DFT results

Pd₆Sn₂Ge (P6̄2m); DFT (r2SCAN); electrons per atom (filled shells, Ge 4s): 1.4; band centre from the Fermi level (filled shells, Ge 4s): -9.47 eV; electrons per atom (filled shells, Ge 4p): 2.7; band centre from the Fermi level (filled shells, Ge 4p): -4.38 eV
Sr₂GaGe₃ (Cm); DFT (r2SCAN); permittivity at 633 nm (ε1): 13; permittivity at 633 nm (ε2): 11
Ru deposited on SiGe (001); r²SCAN with HSE06 band edges; electron barrier: 0.665 eV; hole barrier: 0.369 eV
Ag2HgSnSeS3 (Cm); r²SCAN+rVV10; net magnetic moment: 0.0 μB per atom
Ti₅RhPd₄ (P4/mmm), scandium atom occupying a titanium lattice site (site 1 of 3), 1 in every 20 substituted; DFT-PBEsol; substitution energy: -0.1 eV
C2H4K2N8O2 (P21/c); r²SCAN+rVV10; vibrational free energy (50 K): 157 meV/atom; vibrational free energy (100 K): 155 meV/atom; vibrational free energy (200 K): 146 meV/atom; vibrational free energy (298 K): 133 meV/atom; vibrational free energy (600 K): 65 meV/atom; vibrational free energy (1000 K): -67 meV/atom
(101̄0) Ti₆Sn₂P surface (P6̄2m), Ti-terminated, with Sn beneath; DFT (r2SCAN); work function: 4.2 eV
ZrSnSi₆C₄Ge₄ (Amm2); rSCAN (remark: doubtful: it includes the strain energy of another functional's geometry); formation energy: 0.2 eV per atom
Cd4SSe2Te (Pmm2); PET-OMAD-S (machine-learned potential); shear modulus (Hill average): 14.76 GPa; Young's modulus (Hill average): 40.31 GPa; Poisson's ratio (Hill average): 0.366; longitudinal speed of sound in a polycrystal: 3.542 km/s; transverse speed of sound in a polycrystal: 1.630 km/s; elastic Debye temperature: 178.6 K
GaS (R3m); HSE06+D3; volume: 21 Å³ per atom [measured: GaS (P63/mmc): volume = 21.57 Å³/atom (diffraction)]
Zn(0001) on La2SiO5(100) (X1 oxyorthosilicate structure); r²SCAN+rVV10 (remark: this method failed a lab check: a work of adhesion's change between two substrates); work of separation: 0.76 J/m²; work of adhesion (at most twice the metal's surface energy): 0.76 J/m²; contact angle: 71 degrees
La4Si2O7Se3 (I41/amd), V on La's site, site 16h at 0 0.01 0.33; r²SCAN with HSE06 band edges; transition level above valence band (+1/0): 0.24 eV; transition level below conduction band (+1/0): 3.09 eV; transition level above valence band (0/-1): 1.05 eV; transition level below conduction band (0/-1): 2.28 eV; transition level above valence band (-1/-2): 3.08 eV; transition level below conduction band (-1/-2): 0.25 eV
Cd₂ZnAs₆ (F222), temperature: 900, bands: hse06, carriers: holes, doping: 19; strained cells' levels (r²SCAN, without spin-orbit coupling); holes' deformation potential: 0.5 eV
Ga₆As₄O₁₅ (P1̄); DFT (r2SCAN); bulk modulus: 64 GPa
Nb2CrMo3 (R-3m); DFT-PBEsol; volume: 16 Å³ per atom
C₉H₉Br₃ (P1̄); r²SCAN+rVV10; elastic constant (C44): 10.1 GPa; elastic constant (C55): 5.7 GPa; elastic constant (C66): 2.8 GPa; elastic constant (C14): -1.1 GPa; elastic constant (C15): 2.7 GPa; elastic constant (C16): 0.9 GPa
KBaP (F-43m); DFT-PBEsol (remark: doubtful: two programs disagree under PBEsol); refractive index at 193 nm: 1.522
Cu₃Ag (C2/m); DFT (r2SCAN); electrons per atom (filled shells, Cu 3d): 9.8; band centre from the Fermi level (filled shells, Cu 3d): -2.78 eV; electrons per atom (filled shells, Ag 4d): 9.8; band centre from the Fermi level (filled shells, Ag 4d): -5.35 eV
MnFeTi(PO₄)₃ (R3c); r²SCAN+U; distance to the next valence band of its spin: 0.00 eV
RbNiFeF₆ (P312); r²SCAN+U; effective density of valence states at 300 K: 2.8e+21 per cm³; distance to the next valence band of its spin: 0.00 eV; distance to the valence top of the other spin: 0.16 eV
MgFe₄Rh₅ (P4/mmm); DFT (r2SCAN); reflectance (450 nm): 60 %; reflectance (550 nm): 59 %; reflectance (633 nm): 58 %; reflectance (650 nm): 58 %
GeS₂ (P3₁21), +0.75% biaxial strain parallel to (0001); DFT (r2SCAN); lowest optical phonon at the zone centre (negative if imaginary): 52.84 cm⁻¹
LiCeNi₄ (F4̄3m); DFT (r2SCAN); unscreened plasma energy of free electrons: 2.74 eV; lowest plasmon: 9.83 eV; plasmonic quality −ε1/ε2 at 633 nm: 0.23; sunlight absorbed by an opaque piece: 39 %; daylight through a 10 nm film: 21 %; mean interband ε2 from 800 to 2500 nm: 49
Ba₂YGaTe₅ (Cmc2₁); r²SCAN+rVV10; mean on site force constant (Ba): 60 N/m; mean on site force constant (Y): 98 N/m; mean on site force constant (Ga): 106 N/m; mean on site force constant (Te): 78 N/m
CaMgGe2O6 (C2/c), holes; r²SCAN + spin-orbit coupling; highest power factor over relaxation time (300 K): 14 ×10¹⁰ W/(m K² s); highest power factor over relaxation time (600 K): 22 ×10¹⁰ W/(m K² s); highest power factor over relaxation time (900 K): 23 ×10¹⁰ W/(m K² s)
Y₃Ag₈ (C2/m); DFT (r2SCAN); absorption of a small sphere in water (400 to 700 nm): 26 μm²/μm³; absorption of a small sphere in water (700 to 1350 nm): 6.1 μm²/μm³
SrMg₄O₅ (Cmcm); DFT (r2SCAN); formation energy: -2.9 eV per atom
anti-B-sesquioxide-type Mg₃N₂; DFT (r2SCAN); elastic constant (C46): 16.1 GPa
ErMn₂O₅ (Pbam); r²SCAN+U; rms displacement along one axis at 298 K (Er): 0.060 Å; rms displacement along one axis at 298 K (Mn): 0.056 Å; rms displacement along one axis at 298 K (O): 0.071 Å
rhombohedral Sb2Te3 (R-3m), holes; HSE06 + spin-orbit coupling; Seebeck coefficient at 600 K (doping 1e+18 per cm³): 60 μV/K; Seebeck coefficient at 600 K (doping 1e+19 per cm³): 242 μV/K; Seebeck coefficient at 600 K (doping 1e+20 per cm³): 174 μV/K; Seebeck coefficient at 600 K (doping 1e+21 per cm³): 53 μV/K
Mn₃Ni₇Ge₂ (I4/mmm); DFT (r2SCAN); reflectance (450 nm): 55 %; reflectance (550 nm): 57 %; reflectance (633 nm): 56 %; reflectance (650 nm): 56 %
Fe₃Al (I4/mmm), under biaxial strain of -3% in the (001) plane, other dimensions fixed; OFR2; density of states within about 0.2 eV of the Fermi level: 0.882 states/eV per atom; spin polarisation near the Fermi level: -30.95 %; largest spin moment on one atom: 2.277 μB [measured: unstrained Fe3Al (bcc, CsCl superlattice): ordered moment = 1.46 μB (for Fe, Fe I site)]